Q: What does r²SCAN+D3(BJ) give for Pt2TiS2Se4 (P-3m1) ((0001) biaxial strain, ε = -2%) (remark: doubtful: the gap is so narrow that the bands may be crossed or inverted)?
A: The computed minimum vertical band gap is 0.161 eV.

Task: estimate the r²SCAN+rVV10 result for YCs6S4 (P6_3mc).
Answer: closest Y–S contact distance 2.60 Å and closest Cs–S contact distance 3.52 Å

Task: estimate the HSE06+SOC result for n-type carriers in Cd(CH4N2S)2(SCN)2·2H2O (P-1).
Answer: thermoelectric power at 300 K and a carrier density of 1e+18 cm⁻³ -662 μV/K, thermoelectric power at 300 K and a carrier density of 1e+19 cm⁻³ -464 μV/K, thermoelectric power at 300 K and a carrier density of 1e+20 cm⁻³ -268 μV/K and thermoelectric power at 300 K and a carrier density of 1e+21 cm⁻³ -86 μV/K

Task: estimate the r2SCAN result for Ti5Al2Si2N10 (P-3m1).
Answer: density 4.27 g/cm³, E_compound − E_competing phases 86 meV/atom, atomization energy per atom 6.23 eV/atom and DOS at E_F 0.24 per eV per atom

Task: estimate the r2SCAN result for Hf3Ca2O8 (C2/m) (at T = 300 K).
Answer: 50% thermal conductivity accumulation frequency at 100 nm grain size 68 cm-1 and 90% thermal conductivity accumulation frequency at 100 nm grain size 225 cm-1

Q: What does CAM-B3LYP give for MgTl2SiSe4 (I-42m) (+2% biaxial strain in the (001) plane, other dimensions held)?
A: The computed minimum vertical band gap is 3.654 eV.

Q: What does HSE06 give for zinc-blende CdS (F-43m)?
A: The computed lowest direct bandgap is 2.11 eV and the computed fundamental gap including spin–orbit effects is 2.10 eV.
Measurements on it find a band gap of 2.4 eV (sphalerite) and a band gap of 2.42 eV (sphalerite, 298 K).

Q: What does r²SCAN+D3(BJ)-ATM give for C6H8N2Te2 (P2_1/c) (pressurized to 4.5 GPa)?
A: The electronic density of states near the Fermi level (within about 0.4 eV) is 0.088 states/eV per atom.

Q: What does r2SCAN give for PbLi4O4 (Cmcm) (at T = 300 K)?
A: The 50% thermal conductivity accumulation frequency at 100 nm grain size is 70 cm-1 and the 90% thermal conductivity accumulation frequency at 100 nm grain size is 307 cm-1.

Q: What does HSE06 give for CuBS2 (I-42d) (under uniaxial strain of +1% in the [110] direction, other dimensions fixed)?
A: The computed minimum vertical band gap is 2.781 eV.
Experiment gives unstrained CuBS2 (I-42d) a band gap of 3.61 eV (powder, UV-Vis diffuse reflectance).

Q: What does r2SCAN give for NiPtCoMn (Pmmm) ((001) biaxial strain, ε = +0.75%)?
A: The magnetic moment is 1.73 μ_B/atom.

Q: What does r²SCAN+rVV10 give for PbTlGeTe3 (P2_1/m)?
A: The closest Ge–Te contact distance is 2.64 Å, the closest Pb–Te contact distance is 3.05 Å and the closest Tl–Te contact distance is 3.35 Å.

Q: What does HISS give for ordered Hg0.5Cd0.5O (C2/m)?
A: The computed HISS band gap is 2.76 eV and the computed HISS minimum direct gap minus fundamental gap is 0.02 eV.

Task: estimate the PET-OMat-S (machine-learned potential) result for InNaS2 (I-42d).
Answer: volume 27.6 A^3/atom
As measured, InNaS2 (R-3m) has a volume of 20.76 Å³/atom (diffraction).

Q: What does LDA give for ordered Y3ZnAl0.5In1.5 (I4mm) (remark: doubtful: it includes the strain energy of another functional's geometry)?
A: The formation energy is -0.48 eV/atom.

Task: estimate the r2SCAN result for Sc6BS5 (C2/m).
Answer: lightness in the CIE L*a*b* color space 61, a* 3, colour coordinate b* 4 and CIELAB chroma C* 4

Q: What does r2SCAN give for Al3Ga2Ag (C2/m)?
A: The ε_2^inter(0.5 eV) is 184, the ε_2^inter(0.75 eV) is 105, the ε_2^inter(1 eV) is 71, the ε_2^inter(1.25 eV) is 49, the ε_2^inter(1.5 eV) is 40 and the ε_2^inter(2 eV) is 30.

Q: What does BEEF-vdW give for CdSnZn2Te4 (I-4)?
A: The computed minimum vertical band gap is 1.378 eV.

Q: What does r²SCAN+rVV10 give for C5H5CoN5O3 (P-1)?
A: The band gap pressure coefficient is -10.8 meV/GPa, the computed hydrostatic deformation potential of the gap (dE_g/dlnV) is 0.24 eV, the computed V(∂E_g^dir/∂V) is 0.29 eV, the log-log slope of magnetic moment versus volume is -0.02 and the B is 21.8 GPa.

Q: What does r2SCAN give for hexagonal-diamond Ge (P63/mmc)?
A: The per-axis rms displacement of Ge atoms from equilibrium at 298 K is 0.084 Å.

Q: What does r2SCAN give for amorphous Fe70B18Si7P5 (remark: a learned potential made the glass)?
A: The density is 6.981 g/cm³, the average coordination number is 12.095, the average nearest-neighbor bond length is 2.476 Å and the formation energy relative to the pure elements is -0.069 eV/atom.

Task: estimate the r2SCAN result for Cu2Pr2O5 (Pbam) (at T = 300 K).
Answer: lattice thermal conductivity along the a axis 2.3 W/m-K, lattice thermal conductivity along [010] 2.1 W/m-K and κ_L,c 3.7 W/m-K

Q: What does r²SCAN+rVV10 with HSE06 band edges give for Pmc21 AlInN2(010) [wurtzite (10-10)] on P-3m1 MgCl2(0001)?
A: The barrier height for holes going from AlInN2 to MgCl2 is 3.21 eV and the barrier height for electrons going from MgCl2 to AlInN2 is -1.27 eV.

Q: What does r2SCAN give for TiMo3 (Fm-3m)?
A: The dimensionless electron–phonon coupling λ_el-ph is 0.443 and the electron mean free path (EMFP) at 300 K is 8.399 nm.